Measurements on ScVO4 (I41/a) find a highest zone-centre phonon of 826.1 cm⁻¹ (powder, Raman).
Task: estimate the DFT (PBEsol) result for ScVO4 (Cmcm) (remark: without LO-TO splitting).
Answer: highest zone-center phonon frequency 936 cm⁻¹

Task: estimate the GAM result for SrCa$_{2}$Se$_{3}$ (P$\bar{3}$m1) (remark: without LO-TO splitting).
Answer: highest zone-center phonon frequency 231 cm⁻¹

Task: estimate the PET-OMAD-S (machine-learned potential) result for PbSn2Se2Te (P3m1) (remark: without LO-TO splitting).
Answer: highest zone-center phonon frequency 138 cm⁻¹

Q: What does r2SCAN meta-GGA give for Mo$_{5}$Ge$_{3}$ (I4/mcm) (remark: without LO-TO splitting)?
A: The highest zone-center phonon frequency is 326 cm⁻¹.

Task: estimate the r2SCANh result for ZnWNF5 (P4) (remark: without LO-TO splitting).
Answer: highest zone-center phonon frequency 1037 cm⁻¹

Task: estimate the DFT (PBEsol) result for germylpotassium (R3m) (remark: without LO-TO splitting).
Answer: highest zone-center phonon frequency 1592 cm⁻¹

Q: What does r2SCAN+U give for MgCr$_{2}$Sb$_{2}$(PO$_{4}$)$_{4}$ (P$\bar{1}$) (remark: without LO-TO splitting)?
A: The highest zone-center phonon frequency is 1249 cm⁻¹.

Q: What does PET-OMat-S+D3(BJ) (machine-learned potential) give for In5AlAs3Bi3 (P3m1) (-3% uniaxial strain along [11-20]) (remark: without LO-TO splitting)?
A: The highest zone-center phonon frequency is 340 cm⁻¹.